{"formula": "Hf₂Ti₂IrCu intermetallic", "sg": "P4/mmm", "xc": "PBEsol", "bulk modulus [GPa]": 158}
{"formula": "YInMo2O8", "sg": "P-3m1", "xc": "r2SCAN+U", "bulk modulus [GPa]": 34}
{"formula": "RbPO3", "sg": "P21/c", "xc": "r2SCAN+rVV10", "bulk modulus [GPa]": 33}
{"formula": "perovskite SrIrO₃", "sg": "Pnma", "xc": "r2SCAN", "bulk modulus [GPa]": 189, "lab value": "bulk modulus = 187.1 GPa"}
{"formula": "Ti₇Cr₆ intermetallic", "sg": "R-3m", "xc": "PBEsol", "bulk modulus [GPa]": 173}
{"formula": "Zn₂PdF₆ (zinc palladium fluoride)", "sg": "P-31m", "xc": "r2SCAN", "bulk modulus [GPa]": 100}
{"formula": "Pd₃Cd intermetallic", "sg": "Pm-3m", "case": "lattice parameters set to Pd₃In values", "xc": "WC", "bulk modulus [GPa]": 150}
{"formula": "Cu₃GeSeS₃", "sg": "Cm", "xc": "r2SCAN", "bulk modulus [GPa]": 83}
{"formula": "ZrNb2C2", "sg": "R-3m", "xc": "r2SCAN", "bulk modulus [GPa]": 227}
{"formula": "Y₂Ge (yttrium germanide)", "sg": "Pnma", "xc": "r2SCAN", "bulk modulus [GPa]": 67}
{"formula": "HoRh₃Si₂ (holmium rhodium silicide)", "sg": "P6/mmm", "xc": "r2SCAN", "bulk modulus [GPa]": 194}
{"formula": "Co5Pt4", "sg": "I4/mmm", "xc": "EAM (force field)", "bulk modulus [GPa]": 221}
{"formula": "Ca₂ZnRhO₆ (calcium zinc rhodium oxide)", "sg": "C2/m", "xc": "r2SCAN", "bulk modulus [GPa]": 149}
{"formula": "HfZrTiNi₄As₄", "sg": "Pm", "xc": "r2SCAN", "bulk modulus [GPa]": 148}
{"formula": "CuInZrTe₃ (copper indium zirconium telluride)", "sg": "Cmcm", "xc": "r2SCAN+rVV10", "bulk modulus [GPa]": 36}
{"formula": "YRh₄B₄ (yttrium rhodium boride)", "sg": "P4₂/nmc", "xc": "r2SCAN", "bulk modulus [GPa]": 243}
{"formula": "Hf₄CuAl intermetallic", "sg": "P4/mmm", "xc": "PET-OMat-S (machine-learned potential)", "bulk modulus [GPa]": 109}
{"formula": "Tm₂NiSn₆ intermetallic", "sg": "Cmmm", "xc": "r2SCAN", "bulk modulus [GPa]": 71}
{"formula": "Ba₅Ga₂Se₈ (barium gallium selenide)", "sg": "Cmce", "xc": "r2SCAN+rVV10", "bulk modulus [GPa]": 37}
{"formula": "LaYAu₂Bi₄ intermetallic", "sg": "P4mm", "xc": "r2SCAN+rVV10", "bulk modulus [GPa]": 69}
{"formula": "ordered BaPtZn₀.₇₅Cd₀.₂₅", "sg": "Imm2", "xc": "PET-MAD-S 1.6 (machine-learned potential)", "bulk modulus [GPa]": 55}
{"formula": "Hf₃NbC₄ (hafnium niobium carbide)", "sg": "R-3m", "xc": "r2SCAN", "bulk modulus [GPa]": 262}
{"formula": "C₂₄H₂₆N₄Ni₂O₁₆", "sg": "P-1", "xc": "r2SCAN+rVV10", "bulk modulus [GPa]": 20}
{"formula": "TlHoSe₂ (thallium holmium selenide)", "sg": "R-3m", "xc": "r2SCAN+rVV10", "bulk modulus [GPa]": 47}
{"formula": "ScHf₂Mn₉ intermetallic", "sg": "P1", "xc": "r2SCAN", "bulk modulus [GPa]": 70}
{"formula": "SrLaCrO4", "sg": "I4mm", "xc": "r2SCAN+U", "bulk modulus [GPa]": 156}
{"formula": "GeRuSe", "sg": "Pmn2₁", "xc": "r2SCAN", "bulk modulus [GPa]": 138}
{"formula": "Heusler Ru₂MnSb", "xc": "r2SCAN", "bulk modulus [GPa]": 211}
{"formula": "VAu3", "sg": "P4/nmm", "xc": "r2SCAN", "bulk modulus [GPa]": 133}
{"formula": "Pt₅Ag₃ intermetallic", "sg": "R-3m", "xc": "EAM (force field)", "bulk modulus [GPa]": 233}
{"formula": "BeZnGe₂Sb₃P", "sg": "P1", "xc": "PET-OMat-S (machine-learned potential)", "bulk modulus [GPa]": 54}
{"formula": "V₃MoS₆ (vanadium molybdenum sulfide)", "sg": "P6₃22", "xc": "r2SCAN", "bulk modulus [GPa]": 92}